With a hybrid's calculation of manganese's light (HSE06 ΔSCF on r²SCAN+U's structure, scaled to measurement), we obtain for Ca4Be3SeO4F12 [P-4, tetragonal] an emission energy Eem of Mn²⁺ of 2.61 eV. Calculations on CaCs2GeO4 [I-4, tetragonal] with a hybrid's calculation of manganese's light (HSE06 ΔSCF on r²SCAN+U's structure, scaled to measurement) yield an emission energy Eem of Mn²⁺ of 2.19 eV.